DFT results

formula; symmetry; system; measured; functional; remark; result
Li3Mg2ZnAs3; I-4m2, No. 119; -; -; DFT (r2SCAN); -; calculated bandgap energy 1.21 eV
LuLi4; I4/m, No. 87; -; -; DFT (PBEsol); -; formation energy 0.12 eV atom⁻¹
TiRhAs; Pnma, No. 62; -; -; r2SCAN + spin-orbit coupling; The undoped crystal's own electrons and holes change the coefficient by 10 μV/K or more up to 10²¹ per cm³ at 300 K, up to 10²¹ at 600 K and up to 10²¹ at 900 K, and the second set's often at heavier doping and lower temperature too. Those values hang on the overlap, and on giving electrons and holes the same relaxation time. r2SCAN can close a real gap. HSE06 gives these bands no gap; "ratio of a-axis electrical conductivity to relaxation time at 300 K without doping 24 ×10¹⁸ per Ω m s; ratio of a-axis electrical conductivity to relaxation time at 600 K without doping 31 ×10¹⁸ per Ω m s; ratio of a-axis electrical conductivity to relaxation time at 900 K without doping 37 ×10¹⁸ per Ω m s; undoped electrical conductivity over relaxation time along the b axis at 300 K 18 ×10¹⁸ per Ω m s; undoped electrical conductivity over relaxation time along the b axis at 600 K 28 ×10¹⁸ per Ω m s; undoped electrical conductivity over relaxation time along the b axis at 900 K 38 ×10¹⁸ per Ω m s"
LiSc2O3; C2/m, No. 12; spin-orbit: if heavy; -; DFT (r2SCAN); -; "logarithmic average phonon frequency ω_log in r2SCAN, including any spin-orbit correction 30.5 meV; intrinsic London penetration depth from r²SCAN, with any correction for spin-orbit coupling 64 nm; ξ_clean (r²SCAN, incl. spin-orbit coupling correction, if any) 25 nm; relative width of the superconducting gap distribution on the Fermi surface in r2SCAN, with any spin-orbit coupling correction 33 %; λ⟨ω²⟩ (r2SCAN, with any SOC correction) 1022 meV²"
Ca4GeP4; P42/nmc, No. 137; V_Ge, under the most favorable growth conditions for the defect; -; r2SCAN with HSE06 band edges; further charges may be stable; defect formation energy at mid-gap 1.24 eV
Ce2Ta2C3; R-3m, No. 166; -; -; DFT (r2SCAN); -; bulk modulus B_0 106 GPa
Na4BeCl6; Cc; -; -; r2SCAN+rVV10; -; "average Bader charge of Na 0.88 e; average Bader charge of Be 1.72 e; average Bader charge of Cl -0.88 e"
Hg3CdS4; I-42m; electrons; -; HSE06 + spin-orbit coupling; -; "thermoelectric power (TEP) at 600 K with doping of 1e+18 per cubic centimetre -281 uV/K; thermoelectric power (TEP) at 600 K with doping of 1e+19 per cubic centimetre -118 uV/K"
C11H10Cl4N2Pd; P-1, No. 2; -; -; hybrid DFT (HSE06); -; calculated bandgap energy 3.58 eV
B2 HfCo; Pm-3m; -; formation enthalpy -85.6 kJ/mol (298 K, direct synthesis calorimetry); HSE06, corrected for spin-orbit coupling; -; formation energy -0.51 eV atom⁻¹
C24H20AlCl4P; I-4, No. 82; -; -; r2SCAN+rVV10; -; "m_e* (DOS) 8.5 m_0; effective density of states at the conduction band edge at 300 K 6.2e+20 cm⁻³; energy distance from the lowest conduction band to the next 0.31 eV; hole mass 8.3 m_0; hole density-of-states effective mass 9.8 m_0; VB effective density of states at 300 K 7.7e+20 cm⁻³"
Mg4AgGa; C2/m, No. 12; -; -; DFT (r2SCAN); -; "volume-normalized absorption cross section of a small nanosphere in water (400–700 nm) 7.3 μm²/μm³; volume-normalized absorption cross section of a small nanosphere in water (700–1350 nm) 2.1 μm²/μm³"
CuV3(PO4)4; Pm; -; -; r2SCAN+U; -; μ_0M 0.17 T
ThCN; C2/m, No. 12; -; -; DFT (r2SCAN); -; formation energy -1.14 eV atom⁻¹
Rh6Al2B; Fm-3m, No. 225; -; -; DFT (PBEsol); -; lowest optical-branch frequency at the BZ center (negative for an imaginary mode) 26.00 cm⁻¹
ZrRe2(01-15) surface; R-3m, No. 166; -; -; DFT (r2SCAN); -; electron work function 3.77 eV
Ba2ZnGaN; P21/m, No. 11; -; -; r2SCAN+rVV10; -; "per-atom electron population of the occupied Ba(5p) states 5.9; DOS-weighted average of E − E_F over occupied Ba 5p states -13.16 eV; per-atom electron population of the occupied Zn(3d) states 9.9; DOS-weighted average of E − E_F over occupied Zn 3d states -7.06 eV; per-atom electron population of the occupied Ga(4s) states 1.7; DOS-weighted average of E − E_F over occupied Ga 4s states -5.59 eV"
BaCd2P2; P-3m1, No. 164; under biaxial strain of +1.5% in the (11-20) plane; unstrained BaCd2P2 (P-3m1): band gap 1.46 eV (powder, photoluminescence); HSE06@PBE; -; calculated bandgap energy 1.24 eV
In2BP3O12; P63/m; on the r2SCAN structure; -; G0W0 from PBE; -; calculated smallest direct band-gap energy E_g,dir 7.11 eV
Bi2MgNiO6; P21/c; -; -; r2SCAN+U; -; "Bi 6s projected DOS at the Fermi level (states/eV per Bi atom) 0.082; Bi 6p projected DOS at the Fermi level (states/eV per Bi atom) 0.011; Ni 3d projected DOS at the Fermi level (states/eV per Ni atom) 0.033; O 2p projected DOS at the Fermi level (states/eV per O atom) 0.089"
AcIrBeN; P4/nmm; -; -; DFT (r2SCAN); -; "average Bader volume per Ac atom 21.7 Å3; average Bader volume per Ir atom 23.1 Å3; average Bader volume per Be atom 1.9 Å3; average Bader volume per N atom 17.0 Å3"
Ti2Co3Ni2Al3; P4mm, No. 99; -; -; PBEsol+DMFT; -; "max. long-lived d moment (PM state) 0.549 μ_B; largest equal-time local magnetic moment of any d shell 1.616 μ_B; quasiparticle mass enhancement 1/Z 1.543"
Ba6RhO2; P-1; -; -; r2SCAN+rVV10; -; "average Bader volume per Ba atom 51.7 Å3; average Bader volume per Rh atom 43.3 Å3; average Bader volume per O atom 20.8 Å3"
Pd2Pt6B; Fm-3m, No. 225; -; -; DFT (r2SCAN); -; "optical reflectivity R at 450 nm 60 %; optical reflectivity R at 550 nm 69 %; optical reflectivity R at 633 nm 70 %; optical reflectivity R at 650 nm 71 %"
ZnIn2Se3Te; I-4, No. 82; randomly substituted solid solution; -; hybrid DFT (HSE06); -; "calculated SOC-corrected band gap 1.49 eV; calculated E_g bowing factor 1.34 eV; band gap bowing with SOC 1.28 eV"
Co4Cu; I4/m, No. 87; -; -; DFT (PBEsol); -; formation energy 0.09 eV atom⁻¹
Cs3NaNp2Se6; C2/m, No. 12; -; -; r2SCAN+rVV10; -; formation energy -1.62 eV atom⁻¹
Li5CuSb2S8; P1; -; -; DFT (PBEsol); doubtful; effective mass of electrons 0.42 m_0
Ca2MgAl2Si3O12; P1, No. 1; hole transport; -; r2SCAN + spin-orbit coupling; The holes are so heavy that they may hop rather than move in bands, which the calculation assumes; "thermoelectric power (TEP) at 900 K with doping of 1e+18 per cubic centimetre 871 uV/K; thermoelectric power (TEP) at 900 K with doping of 1e+19 per cubic centimetre 673 uV/K; thermoelectric power (TEP) at 900 K with doping of 1e+20 per cubic centimetre 474 uV/K; thermoelectric power (TEP) at 900 K with doping of 1e+21 per cubic centimetre 275 uV/K"
Ba3ZnSb2O9; P-3m1, No. 164; -; -; DFT (r2SCAN); -; "mean onsite force constant of the barium atoms 121 N/m; mean onsite force constant of the zinc atoms 104 N/m; mean onsite force constant of the antimony atoms 532 N/m; mean onsite force constant of the oxygen atoms 164 N/m"
Li2CeP2; P-3m1, No. 164; -; density 3.41 g/cm³ (anti-Ce2O2S (La2O3) type); DFT (r2SCAN); -; "E_hull 10 meV atom⁻¹; E_coh 3.93 eV atom⁻¹; theoretical density 3.61 g/cc"
Mg2PdGa2(20-1) surface; C2/m, No. 12; outermost layer Mg, subsurface MgGa; -; DFT (r2SCAN); -; out-of-plane displacement of outer magnesium atoms (positive away from the slab centre) -0.25 angstrom